Calculated properties

r2SCAN run on Y2OsB6 (space group Pbam) finished: lightness (L*) = 73, colour parameter a* = -1, CIELAB b* = 0.00, colour coordinate C* (CIELAB) = 1
r2SCAN+rVV10 run on Ag3HBr4 (space group P21) finished: DOS effective mass md* of the conduction band = 0.29 m_0, electron effective density of states (Nc) at 300 K = 3.9e+18 cm⁻³, splitting between the lowest and second-lowest conduction bands = 1.87 eV, hole effective mass mp* = 1.3 m_0, hole DOS effective mass = 1.4 m_0, 300 K effective density of valence-band states NV = 4.4e+19 cm⁻³
r2SCAN run on Co2Y6Ge (space group Immm) finished: K0 = 57 GPa
r2SCAN run on Al3CoLu2 (space group P63/mmc) finished: magnetization M = 0.0 μB/atom
r2SCAN+rVV10 run on iodine trifluoride (IF3) (space group Pnma) finished: energy spacing of the two uppermost valence bands = 0.00 eV
B3PW91 run on naphthalene (C10H8), external pressure of 1 GPa finished: theoretical band gap = 4.2 eV [measured: C10H8 (P21/c) at ambient pressure: optical gap = 3.9 eV (lowest singlet exciton)]
PBEsol run on Fe2RuZr3(101) surface (space group P4/mmm), thickness t = 6.0 Å finished: electron work function = 3.8 eV
r2SCAN with hybrid band edges run on a-Ba0.5Zn0.5O0.73N0.18–GaN interface (remark: a learned potential made the glass) finished: hole injection barrier = -0.307 eV
r2SCAN run on Pt4AgSe8 (space group F-43m) finished: density of states at the Fermi energy including spin-orbit interaction = 0.44 per eV per atom
PBEsol+DMFT run on Co8Fe (space group I4/mmm), under uniaxial strain of -0.8% in the [100] direction finished: max. long-lived d moment (PM state) = 1.658 μB, maximum equal-time d-shell moment = 2.327 μB, quasiparticle mass renormalisation = 2.270
r2SCAN+rVV10 run on Ag2TlCsCl4 (space group I222) finished: average QTAIM charge of Cs = 0.85 e, average QTAIM charge of Tl = 0.75 e, average QTAIM charge of Ag = 0.52 e, average QTAIM charge of Cl = -0.66 e
HSE06+SOC run on AuAsSe (space group Pca21), p-type conduction finished: Seebeck coefficient at 900 K and a carrier concentration of 1e+18 cm⁻³ = 117 uV/K, Seebeck coefficient at 900 K and a carrier concentration of 1e+19 cm⁻³ = 449 uV/K, Seebeck coefficient at 900 K and a carrier concentration of 1e+20 cm⁻³ = 284 uV/K, Seebeck coefficient at 900 K and a carrier concentration of 1e+21 cm⁻³ = 103 uV/K
r2SCAN+U+rVV10 run on WFrCl6 (space group C2/c) finished: effective hole mass parallel to a = 4.0 m_0, hole effective mass along the b axis = 9.4 m_0
r2SCAN with HSE06 band edges run on trigonal potassium hexafluorogermanate, Ba substituting for K, in the growth environment that most promotes this defect finished: defect formation energy at mid-gap = -0.91 eV
r2SCAN run on RhCaGeSi2 (space group I4mm), in the unit cell of SrRhGeSi2 finished: phonon-limited in-plane resistivity ρab at 300 K = 48.35 μΩ·cm, c-axis ρe-ph at 300 K = 41.11 μΩ·cm, total EPC strength λ = 0.736, electron mean free path (EMFP) at 300 K = 4.372 nm
Boltzmann equation in r2SCAN+U run on LiMnVO4 (space group Cmcm), temperature: 300 finished: r2SCAN+U BTE mode-averaged phonon linewidth normalized by frequency at 300 K = 4.23 %, proportion of κ_lat due to intermode phonon tunnelling at 300 K (Boltzmann transport, r²SCAN+U) = 6.77 %
HSE06 run on Co4Ba2O7Cl (space group P-1) finished: theoretical spin-resolved band gap (one channel) = 3.51 eV
r2SCAN with HSE06 band edges run on MgAgAs-type hafnium nickel tin, Sb substituting for Sn, in the growth environment that most promotes this defect (remark: further charges may be stable; Its formation energy is below zero at every Fermi level, so either the crystal takes up this defect in bulk, or a competing phase that would limit it isn't listed) finished: defect formation energy ΔHD,q (q = +1, EF = EV) = -0.81 eV, defect formation energy ΔHD,q (q = 0, EF = EV) = -0.36 eV
r2SCAN+rVV10 with HSE06 band edges run on TiN(001) coating on Sr-terminated SrHfO3(101) (orthorhombic perovskite structure) finished: n-SBH = 0.988 eV
r2SCAN+rVV10 run on PdHg(111)/Cu2ZnGeTe4(001) stack finished: minimum atom–atom distance between film and substrate = 2.43 Å, interfacial dipole shift = -0.606 eV
r2SCAN run on Pt2MoSi3 (space group Pmc21) finished: ratio of absorption cross-section to particle volume for a small sphere suspended in water at wavelengths of 400 to 700 nm = 8.5 μm²/μm³, ratio of absorption cross-section to particle volume for a small sphere suspended in water at wavelengths of 700 to 1350 nm = 4.5 μm²/μm³
r2SCAN+rVV10 run on BaSeHI (space group C2/m) finished: hole effective mass along the b axis = 1.9 m_0, mh* (3° from c*) = 8.0 m_0, mh* (3° from a) = 11 m_0
r2SCAN+rVV10 run on amorphous germanium-arsenic-selenium (33 at.% Ge, 12 at.% As and 55 at.% Se) (remark: a learned potential made the glass) finished: electronic dielectric constant = 8.31, static dielectric constant = 13.3
r2SCAN run on Al4Ga2O9(10-10) surface (space group P-3c1), outermost layer O, subsurface Al2O2 finished: E − E_VBM of occupied surface states = 0.51 eV, offset of the empty surface band minimum below the bulk CBM = 0.82 eV, half the trace of the surface stress tensor (tensile positive) = -0.4 N/m
r2SCAN+rVV10 and r2SCAN run on AgHoTe2 (space group P-421m) finished: Fröhlich polaron constant α of conduction electrons = 0.742, Eb (electron polaron) = 13 meV, e⁻ polaron eff. mass = 0.39 m_0, hole–LO-phonon Fröhlich coupling αh = 0.789, polaron binding energy Ep (holes) = 14 meV, hole polaron effective mass = 0.47 m_0
r2SCAN+rVV10 run on Ta2PdSe2S4 (space group C2/m) finished: ε′(633 nm) = 12, dielectric loss factor ε″ at 633 nm wavelength = 6.3
r2SCAN run on Al4MnLa (space group Pmma) finished: elastic constant C44 = 71.9 GPa, elastic constant C55 = 51.0 GPa, elastic constant C66 = 76.1 GPa
r2SCAN run on Ti2Pt2SnGe (space group Pm) finished: formation energy relative to the convex hull = 16 meV per atom, cohesive energy = 5.58 eV atom⁻¹, D_calc = 10.05 g/cm3, spin-orbit-corrected formation energy per atom = -0.936 eV atom⁻¹
r2SCAN run on MnRb3H6 (space group Fm-3m) finished: Js = 0.14 T
r2SCAN+rVV10 run on antimony monohydride (SbH) (space group C2/m) finished: average volume of antimony atoms by Bader partitioning = 39.5 Å^3, average volume of hydrogen atoms by Bader partitioning = 10.3 Å^3
r2SCAN+rVV10 with HSE06 band edges run on Hg2GeSiAs4 (space group I-4), As vacancy (remark: further charges may be stable) finished: (0/−1) CTL above the VBM = 0.07 eV, (0/−1) CTL below the CBM = 0.02 eV
HSE06 run on skutterudite rhodium triarsenide finished: mean atomic volume = 19 Å³ per atom [measured: volume = 18.86 Å³/atom (diffraction)]